{"compound": "DyNdNa2S4", "space_group": "P2/m", "method": "r2SCAN", "average volume per atom [Å³/atom]": 24}
{"compound": "Ag4KCsRb2S4", "space_group": "C2/m", "method": "r2SCAN", "average volume per atom [Å³/atom]": 27}
{"compound": "Ga2InZnLa", "space_group": "Imm2", "method": "BLYP", "average volume per atom [Å³/atom]": 24}
{"compound": "BiCa2I", "space_group": "P4/mmm", "system": "ordered, space group P2/m, 67% unlike pairs", "method": "MACE-MPA-0 (machine-learned potential)", "average volume per atom [Å³/atom]": 35}
{"compound": "SnCdAg2Se2S2", "space_group": "C2", "method": "r2SCAN", "average volume per atom [Å³/atom]": 26}
{"compound": "CoRu3NbTa3", "space_group": "Amm2", "method": "MACE-MPA-0 (machine-learned potential)", "average volume per atom [Å³/atom]": 16}
{"compound": "NbMo3CN3", "space_group": "Amm2", "method": "TM", "average volume per atom [Å³/atom]": 10}
{"compound": "LaYAg4", "space_group": "Cmmm", "method": "r2SCAN", "average volume per atom [Å³/atom]": 23}
{"compound": "Mg6PdIn2", "space_group": "P-62m", "method": "r2SCAN", "average volume per atom [Å³/atom]": 21}
{"compound": "PdYBaSe3", "space_group": "Pnma", "method": "r2SCAN+rVV10", "average volume per atom [Å³/atom]": 27}
{"compound": "Sn2P2Se6", "space_group": "P21/c", "lab value": "volume = 25.25 Å³/atom (diffraction)", "method": "r2SCAN+D4", "average volume per atom [Å³/atom]": 26}
{"compound": "MgCa7", "space_group": "Fm-3m", "method": "r2SCAN", "average volume per atom [Å³/atom]": 40}